{"formula": "Ba2LaN2Cl", "sg": "P-3m1, trigonal", "xc": "r²SCAN+rVV10", "calculated band gap [eV]": 0.91}
{"formula": "chalcopyrite lithium indium telluride", "xc": "HSE06", "calculated band gap [eV]": 2.26, "expt.": "band gap = 1.5 eV (tetragonal, direct)"}
{"formula": "niobium carbide (NbC)", "sg": "Cmcm, orthorhombic", "case": "on the lattice of NbB", "xc": "RPBE", "calculated band gap [eV]": 0.00, "expt.": "unstrained NbC (phase not stated): band gap = 0 eV (a metal, no gap)"}
{"formula": "Ra2LaBiO6", "sg": "R-3, rhombohedral", "xc": "r²SCANh", "calculated band gap [eV]": 3.62}
{"formula": "PbIn2Te4", "sg": "R-3m", "xc": "HSE06", "calculated band gap [eV]": 0.00}
{"formula": "Ba2CaMgSn2", "sg": "P-4m2, tetragonal", "xc": "r²SCAN", "calculated band gap [eV]": 0.08}
{"formula": "P2S2F3", "sg": "Cm, monoclinic", "xc": "HSE06", "calculated band gap [eV]": 4.07}
{"formula": "Ac2Zr3O9", "sg": "Pmma, orthorhombic", "xc": "PBE0", "calculated band gap [eV]": 5.94}
{"formula": "potassium iodate (KIO3)", "sg": "R3c, rhombohedral", "xc": "DD-r²SCANH with spin-orbit coupling", "calculated band gap [eV]": 5.19, "expt.": "KIO3 (P1): optical gap = 4.02 eV (single crystal, 298 K, optical absorption edge)"}
{"formula": "zincblende gallium phosphide", "case": "at 1.5 GPa", "xc": "PBEsol", "calculated band gap [eV]": 1.43, "expt.": "GaP (zincblende, F-43m) at ambient pressure: band gap = 2.3 eV (300 K)"}
{"formula": "K4NbSe4F", "sg": "P-43m, cubic", "xc": "HSE06", "calculated band gap [eV]": 3.04}
{"formula": "cesium sulfide (Cs2S)", "sg": "P4_2/mnm, tetragonal", "case": "no spin", "xc": "r²SCAN+rVV10", "calculated band gap [eV]": 1.24}
{"formula": "PbF2", "sg": "Pmn21", "xc": "r²SCAN", "calculated band gap [eV]": 4.57, "expt.": "PbF2 (CaF2 type, Fm-3m): band gap = 5.0 eV (approximate)"}
{"formula": "LiAlCl4", "sg": "Pc", "xc": "HSE06", "calculated band gap [eV]": 7.11}
{"formula": "Rb3Au3Sb2", "sg": "R-3m, rhombohedral", "xc": "HSE06", "calculated band gap [eV]": 1.63}
{"formula": "Rb2Sr4PbBi2", "sg": "P-3m1, trigonal", "xc": "HSE06", "calculated band gap [eV]": 0.71}
{"formula": "K2LiAl3F12", "sg": "R-3m, rhombohedral", "xc": "HSE06", "calculated band gap [eV]": 8.97}
{"formula": "Lu2AgCuTe4", "sg": "P2/m, monoclinic", "xc": "HSE06", "calculated band gap [eV]": 1.26}
{"formula": "ordered In0.5Ga0.5N", "sg": "R3m, rhombohedral", "case": "+0.5% uniaxial strain along [0001]", "xc": "revPBE", "calculated band gap [eV]": 0.26, "expt.": "In0.5Ga0.5N (alloy, wurtzite, P63mc): band gap = 1.75 eV (film, 295 K, optical absorption)"}
{"formula": "PTeO4F", "sg": "Ima2", "xc": "G0W0 with spin-orbit coupling", "calculated band gap [eV]": 6.32}
{"formula": "BaAlSiH", "sg": "P3m1, trigonal", "xc": "HSE06@PBE", "calculated band gap [eV]": 1.17}
{"formula": "ScRh2Al", "sg": "Fm-3m", "xc": "PBEsol", "calculated band gap [eV]": 0.00}
{"formula": "ZrTaTc2", "sg": "Fm-3m, cubic", "xc": "r²SCAN", "calculated band gap [eV]": 0.00}
{"formula": "Cs2TlInF6", "sg": "Fm-3m, cubic", "xc": "HSE06", "calculated band gap [eV]": 5.23}
{"formula": "NaSbN2", "sg": "R-3m, rhombohedral", "xc": "PBE0@PBE", "calculated band gap [eV]": 3.42}
{"formula": "SrGa2Sn4", "sg": "Pm", "xc": "HSE06", "calculated band gap [eV]": 0.00}
{"formula": "NaLiAl2Te4", "sg": "I-4", "xc": "HSE06", "calculated band gap [eV]": 3.22}
{"formula": "GaVCl3", "sg": "Cmcm, orthorhombic", "xc": "r²SCAN+U+rVV10", "calculated band gap [eV]": 2.68}
{"formula": "Rb2(N3)I", "sg": "I4/mmm, tetragonal", "xc": "HSE06", "calculated band gap [eV]": 5.64}
{"formula": "NaScZr2N4", "sg": "R-3m, rhombohedral", "xc": "r²SCAN", "calculated band gap [eV]": 1.72}
{"formula": "SrCuP", "sg": "P63/mmc", "xc": "PBE+D3(BJ)", "calculated band gap [eV]": 0.00}
{"formula": "C15 RbBi2", "case": "on the lattice of KBi2", "xc": "LDA", "calculated band gap [eV]": 0.00, "expt.": "unstrained RbBi2 (Fd-3m): band gap = 0 eV (a metal, no gap)"}